First-principles data

VGa [Cmcm], -0.75% biaxial strain in the (001) plane | DFT (PBEsol) | volume per atom 13.6 A^3/atom
LaPd4Au2 [I4/mmm] | r2SCAN meta-GGA | volume per atom 18.3 A^3/atom
spinel cadmium selenochromite | r2SCAN+D4 | volume per atom 22.3 A^3/atom [experimental value: volume = 22.07 Å³/atom (diffraction)]
scheelite-type hafnium(IV) silicate [I41/a, No. 88] | MACE-MPA-0 (machine-learned potential) | volume per atom 9.9 A^3/atom [experimental value: HfSiO4 (I41/amd): volume = 10.73 Å³/atom (diffraction)]
COS [R3m] | PET-OMat-S+D3(BJ) (machine-learned potential) | volume per atom 21.2 A^3/atom
ordered Mg0.25Hg0.75Se [P-43m, No. 215] | r2SCAN meta-GGA | volume per atom 28.7 A^3/atom
AgAuCuZn [Pmmm] | r2SCAN meta-GGA | volume per atom 15.0 A^3/atom
Fe3PtNi2 [P4/mmm, No. 123] | SevenNet-0 (machine-learned potential) | volume per atom 12.2 A^3/atom
MnGeO3 [C2/c] | rigid-ion Morse (force field) (remark: not the ground state) | volume per atom 12.3 A^3/atom [experimental value: MnGeO3 (Pbca): volume = 12.07 Å³/atom (diffraction)]
Ta2WMn [Pmma, No. 51] | r2SCAN meta-GGA | volume per atom 15.6 A^3/atom
NaBa2LaPt2Zn2C12 [P-3m1, No. 164] | r2SCAN+rVV10 | volume per atom 14.9 A^3/atom
Cd3In2Se6 [R3, No. 146] | r2SCAN+rVV10 | volume per atom 28.8 A^3/atom
zinc-blende ZnS [F-43m, No. 216], -1% equibiaxial strain in (110) | DFT (PBEsol) | volume per atom 18.9 A^3/atom [experimental value: unstrained ZnS (F-43m): volume = 19.84 Å³/atom (diffraction)]
Pd7ZnBi2As2 [C2/m, No. 12] | r2SCAN meta-GGA | volume per atom 18.8 A^3/atom
BiSb3P4O4 [P1, No. 1] | r2SCAN+D3(BJ) | volume per atom 20.5 A^3/atom
La10Ga3Bi3 [P-62m, No. 189] | r2SCAN meta-GGA | volume per atom 33.3 A^3/atom
CsMnAs [P4/nmm] | r2SCAN+D3(BJ) (remark: not the ground state; doubtful: it relaxed to a cell whose proportions differ from the given one's by over 8%) | volume per atom 39.6 A^3/atom
KNa2Sn2I7 [Imm2, No. 44] | r2SCAN+rVV10 | volume per atom 40.8 A^3/atom
Sr2Ir4InGe3 [P-4m2, No. 115] | r2SCAN meta-GGA | volume per atom 19.5 A^3/atom
MgIn2Ga [Amm2, No. 38] | r2SCAN meta-GGA | volume per atom 23.8 A^3/atom
CoNi5 [P-62m, No. 189] | SevenNet-0 (machine-learned potential) | volume per atom 10.9 A^3/atom
germanium(IV) selenide [P41212, No. 92] | DFT-LDA | volume per atom 25.0 A^3/atom
BiCu31O48 [R3] | r2SCAN+U | volume per atom 9.6 A^3/atom
Y2PdSn6 [Cmmm, No. 65] | r2SCAN meta-GGA | volume per atom 25.0 A^3/atom
Al3In2GaSe6 [Cm, No. 8] | r2SCAN+D3(BJ) | volume per atom 26.2 A^3/atom
ordered BiScS0.5Te2.5 [R3m, No. 160] | r2SCAN+rVV10 | volume per atom 30.8 A^3/atom
La2Ga3C [Imm2, No. 44] | HSE06 hybrid DFT | volume per atom 20.6 A^3/atom
Ruddlesden-Popper distrontium titanate, +0.5% equibiaxial strain in (001) | DFT (PBEsol) | volume per atom 13.5 A^3/atom [experimental value: unstrained Sr2TiO4 (I4/mmm): volume = 13.58 Å³/atom (diffraction)]
NpIr2P2 [P4/nmm] | r2SCAN meta-GGA | volume per atom 16.3 A^3/atom
ordered In1.5Ga1.5AsBi2 [Pmm2, No. 25] | r2SCAN meta-GGA | volume per atom 31.8 A^3/atom
Pb2SBr2 [Cmcm, No. 63] | r2SCAN+rVV10 | volume per atom 30.9 A^3/atom
Sb2SSeTe [C2/m, No. 12] | PET-OMat-S+D3(BJ) (machine-learned potential) | volume per atom 27.5 A^3/atom